Calculated properties

We ran PBEsol on AuSiTa2 in P4/mmm and found that its lowest optical phonon at the zone centre (negative if imaginary) is 92.81 cm⁻¹.
We ran r2SCAN on tetragonal BaMoO4 (absolute temperature 600 K) and found that its frequency below which heat is carried (50%) is 50 cm-1 and its frequency below which heat is carried (90%) is 193 cm-1.
When Cu3S2Tl (C2/m) is measured, the formation enthalpy is -159.2 kJ/mol, or -0.275 eV/atom (298 K, EMF). When Cu3S2Tl in C2/m is calculated with HSE06 (remark: doubtful: it includes the strain energy of another functional's geometry), the formation energy is -0.32 eV/atom.
We ran r2SCAN+rVV10 on AuCa8Sb5 in I-4 and found that its energy above hull is 22 meV/atom, its cohesive energy is 3.70 eV/atom, its density is 4.52 g/cm³ and its formation energy with spin-orbit coupling is -1.155 eV/atom.
We ran G0W0+BSE on FSSc in Pmmn and found that its binding energy of the lowest direct exciton is 0.663 eV and its refractive index at 589 nm with excitons is 2.207.
When Ti2MoAu in Fm-3m is calculated with r2SCAN-L, the density of states within about 0.2 eV of the Fermi level is 0.990 states/eV per atom and the mean Fermi velocity is 2.984 10⁵ m/s.
Experiment gives unstrained Al5C3N (P63mc) a volume of 11.22 Å³/atom (diffraction). When Al5C3N in P63mc (-3% biaxial strain in the (10-10) plane) is calculated with r2SCAN, the volume is 10.8 Å³/atom.
We ran PBE0 on the carbon-carbon pair (CO–CO) in monoclinic HfO2 (remark: a level of C_O–C_O may be missing) and found that its transition level above valence band (+2/+1) is 3.93 eV, its transition level above valence band (+1/0) is 4.06 eV, its transition level above valence band (0/-1) is 4.52 eV, its transition level above valence band (-1/-2) is 4.66 eV and its transition level above valence band (-2/-4) is 5.16 eV.
We ran r2SCAN on Cr2Ni9Sn in P4/mmm and found that its electrons per atom (filled shells, Sn 5p) is 3.0 and its band centre from the Fermi level (filled shells, Sn 5p) is -4.70 eV.
When Ce2H4P in R-3m is calculated with r2SCAN, the band centre from the Fermi level (filled shells, H 1s) is -3.47 eV.
When Ba2B6O9(OH)4 in P21 is calculated with B3LYP, the calculated least direct gap is 7.26 eV.
When the InGaO3(10-12)/AgInO2(01-12) interface is calculated with r2SCAN+rVV10, the work of separation is 1.88 J/m², the shortest distance across is 2.09 Å and the interface dipole is 1.64 eV.
We ran r2SCAN+rVV10 with HSE06 band edges on hydrogen in an interstitial position (H(i)) in AlAuSe2 in Ibam (growth conditions giving the lowest defect formation energy) (remark: further charges may be stable) and found that its formation energy with Fermi level in mid gap is 1.74 eV.
We ran r2SCAN on Gd2S3 in Pnma and found that its vibrational free energy (50 K) is 33 meV/atom, its vibrational free energy (100 K) is 29 meV/atom, its vibrational free energy (200 K) is 11 meV/atom, its vibrational free energy (298 K) is -17 meV/atom, its vibrational free energy (600 K) is -147 meV/atom and its vibrational free energy (1000 K) is -379 meV/atom.
We ran r2SCAN on Ce3Na4NdS8 in R-3m and found that its formation energy is -2.09 eV/atom.
We ran PBEsol on HSE06 bands + spin-orbit coupling on AsBaMg2P in P3m1 and found that its electron mobility at 300 K (mean over directions) is 77.02 cm²/(V s), its electron mobility at 300 K (in the basal plane) is 98.78 cm²/(V s), its electron mobility at 300 K (along c) is 33.51 cm²/(V s), its hole mobility at 300 K (mean over directions) is 58.90 cm²/(V s), its hole mobility at 300 K (in the basal plane) is 69.69 cm²/(V s) and its hole mobility at 300 K (along c) is 37.31 cm²/(V s).
We ran r2SCAN on Hf3SiO8 in I-42m and found that its gap slope with pressure is 7.0 meV/GPa, its calculated gap slope with log volume is -1.67 eV, its calculated least direct gap slope with log volume is -3.22 eV and its hydrostatic bulk modulus is 238 GPa.
When a silicon-on-aluminum substitution (SiAl) (site 3 of 3) in Al3Au8 in R-3c (on 1 of 12 sublattice sites) is calculated with optPBE-vdW, the density of states within about 0.4 eV of the Fermi level is 0.212 states/eV per atom.
We ran r2SCAN on the (110) surface of ScZr3N in Pm-3m (ending in half a plane of Zr over ScZrN) and found that its tensile surface stress averaged over directions is 1.1 N/m.
When NSc3 in P63/mmc is calculated with r2SCAN, the volume is 18.0 Å³/atom.
We ran r2SCAN+U on C4Fe3O12Sr in R3 and found that its energy above hull is 27 meV/atom and its density is 3.77 g/cm³.
We ran r2SCAN + spin-orbit coupling on Ga7Te10 in R32 (remark: The undoped crystal's own electrons and holes change the coefficient by 10 μV/K or more up to 10¹⁹ per cm³ at 900 K, and the second set's often at heavier doping and lower temperature too. Those values hang on the gap, and on giving electrons and holes the same relaxation time. r2SCAN usually makes a gap too narrow. In the DFT code and without spin-orbit coupling, HSE06 gives these bands a gap of 1.58 eV) and found that its undoped Seebeck coefficient with scattering by density of states (600 K) is -125 μV/K and its undoped Seebeck coefficient with scattering by density of states (900 K) is -96 μV/K.
When Ti2Fe7 in Fmmm is calculated with LDA (remark: doubtful: it includes the strain energy of another functional's geometry), the formation energy is -0.20 eV/atom.
When an oxygen-on-nitrogen substitution (ON) in β-N4Si3 (2c site (1/3, 2/3, 0.25)) is calculated with HSE06, the transition level above valence band (+1/-1) is 3.97 eV and the transition level below conduction band (+1/-1) is 1.80 eV.